Computed values

| Compound | Space group | System | Method | Remark | Result | experiment |
|---|---|---|---|---|---|---|
| (110)-oriented NiAs-type IrSn surface | - | 10.4 Å film | PET-OMAD-S (machine-learned potential) | - | surface energy per unit area 1.26 J/m² | - |
| Mo2RhPt | Pmm2 | - | r2SCAN meta-GGA | - | plasma frequency along the a axis 7.0 eV; plasma frequency along the b axis 6.0 eV; ħω_p,c 4.8 eV | - |
| pyrochlore Hg2Nb2O7 | - | - | an optimally tuned hybrid (PBE-based) | - | SR exact-exchange weight from optimal tuning 19.5 %; mean-square spread of the Wannier orbital chosen for optimal tuning 1.23 Å² | - |
| CdNp2F11 | Ibam | - | r2SCAN+U | - | volume magnetization μ_0M 0.25 T; DOS spin polarization at E_F 100 % | - |
| SrNiZn | C2/m | - | r2SCAN meta-GGA | - | ΔE_f -0.14 eV atom⁻¹ | - |
| Cs3GaS3 | C2/m | - | r2SCAN+rVV10 | - | C44 11.1 GPa; C55 13.1 GPa; C66 0.6 GPa; C15 -6.1 GPa; C25 -0.5 GPa; C35 2.4 GPa | - |
| Y3NbPt12 | P4/mmm | - | r2SCAN meta-GGA | - | density of states at the Fermi energy including spin-orbit interaction 0.47 per eV per atom; atomization energy per atom with SOC 5.97 eV atom⁻¹ | - |
| AgInGa4 | C2/m | - | r2SCAN meta-GGA | - | bare conduction-electron plasma energy E_p 6.41 eV; lowest bare plasma energy over all polarisations 5.37 eV; lowest plasmon energy ħω_pl 12.72 eV; −Re(ε)/Im(ε) at a wavelength of 633 nm 1.2; fraction of incident sunlight absorbed by an opaque specimen 16 %; visible light transmission (VLT) through a 10 nm film 11 % | - |
| bonshtedtite (sodium iron carbonophosphate) | - | (001) face, top layer NaO, then C and O | r2SCAN+U | - | calculated surface gap 2.48 eV | - |
| Lu2C3N6 | C2/m | - | DFT (PBEsol) | - | lowest zone-center optical phonon frequency (negative if imaginary) 83.90 cm^-1; average ε_∞ 4.792; zero-frequency electronic refractive index (directional average) 2.189 | - |
| BeGa23Nb5PO48 | P1 | - | r2SCAN meta-GGA | - | ΔE_f -2.22 eV atom⁻¹ | - |
| Mg3Pt4Sn | I4/mmm | - | r2SCAN meta-GGA | - | plasma frequency 5.59 eV; root-mean-square Fermi velocity 8.74 ×10⁵ m/s; ρ_0 × λ 15.4 ×10⁻¹⁶ Ω m²; minimum plasma frequency 5.06 eV; maximum Drude plasma frequency 6.52 eV; ρ × λ (best axis) 11.9 ×10⁻¹⁶ Ω m² | - |
| C12H10Cl2N2S2 | Cc | - | r2SCAN+rVV10 | - | average volume per atom 11.3 A^3/atom | - |
| Pt7InSi2 | I4/mmm | - | r2SCAN meta-GGA | - | average volume per atom 15.7 A^3/atom | - |
| CrAu2 | I4/mmm | - | DFT-LDA | - | average volume per atom 15.7 A^3/atom | - |
| C5H8O3 | C2/c | - | r2SCAN+rVV10 | - | calculated E_g^dir 6.72 eV | - |
| cubic zinc selenide (110)/rhombohedral boron(11-20), fit 2 | - | - | r2SCAN+rVV10 | - | interfacial work of separation 1.15 J/m²; minimum interfacial distance 1.99 Å; interface dipole potential 0.806 eV | - |
| CrRuIr2 | Pmm2 | - | r2SCAN meta-GGA | - | C44 148 GPa; C55 199 GPa; C66 172 GPa | - |
| MgAl2B6 | P6/mmm | (10-10) surface, 4.5 Å film | r2SCAN meta-GGA | - | calculated energy gap 0.00 eV | - |
| CuGePSe | R3m | - | DFT (PBEsol) | - | average volume per atom 20.1 A^3/atom | - |
| BiRuO4 | P2_1/c | - | r2SCAN meta-GGA | elastically unstable | C44 85.1 GPa; C55 31.4 GPa; C66 -21.4 GPa; C15 -8.0 GPa; C25 2.0 GPa; C35 -6.2 GPa | - |
| KAuO2 (potassium aurate) | Pmmm | - | r2SCAN meta-GGA | - | net spin moment 0.00 μ_B/atom | - |
| Sr2Au4Zn3Ge | P-4m2 | - | r2SCAN meta-GGA | - | absorption cross section per particle volume (C_abs/V) for a small sphere immersed in water, 400 to 700 nm 19 μm²/μm³; absorption cross section per particle volume (C_abs/V) for a small sphere immersed in water, 700 to 1350 nm 3.6 μm²/μm³ | - |
| NaLiYScSeS3 | R-3m | (0001) surface | r2SCAN meta-GGA | may be polar | surface energy per unit area 1.20 J/m² | - |
| BaSiO3 (barium metasilicate) | R-3m | +1.2% biaxial strain in the (11-20) plane | DFT (PBEsol) | - | lowest zone-center optical phonon frequency (negative if imaginary) 97.16 cm^-1; average ε_∞ 3.977; zero-frequency electronic refractive index (directional average) 1.994 | unstrained BaSiO3 (P212121): refractive index = 1.67 |
| LaGaOSe2 | Pca21 | - | r2SCAN meta-GGA | - | NN Ga–Se separation 2.31 Å; NN La–O separation 2.41 Å | - |
| Ir (iridium) | - | (111) face | r2SCAN meta-GGA | - | work function 5.53 eV | work function = 5.7 eV (fcc, (111) face) |
| Pb4Cd2Te3Se3 | C2 | - | r2SCAN meta-GGA | - | average distance from Se to its 6 nearest neighbors 3.069 Å; average distance from Te to its 6 nearest neighbors 3.190 Å | - |
| austinite calcium zinc arsenate hydroxide | - | - | r2SCAN meta-GGA | signs depend on the cell's orientation | clamped-ion electro-optic coefficient r41 0.13 pm/V; clamped-ion electro-optic coefficient r52 0.13 pm/V; clamped-ion electro-optic coefficient r63 0.13 pm/V | - |
| AgAs2BiSe6 | - | sheet, on the lattice of AgP2BiSe6 | HSE06@PBE | doubtful | electron affinity (EA) 4.56 eV | - |
| Cs2AuH | Cmcm | - | r2SCAN+rVV10 | - | C11 16.9 GPa; C12 8.0 GPa; C13 9.8 GPa; C22 27.0 GPa; C23 7.4 GPa; C33 21.2 GPa | - |
| SiC (silicon carbide) | P2_1/m | at 2.5 GPa | DFT-LDA | - | D(E) averaged from about 0.2 eV below to about 0.2 eV above E_F 0.143 states/eV per atom | - |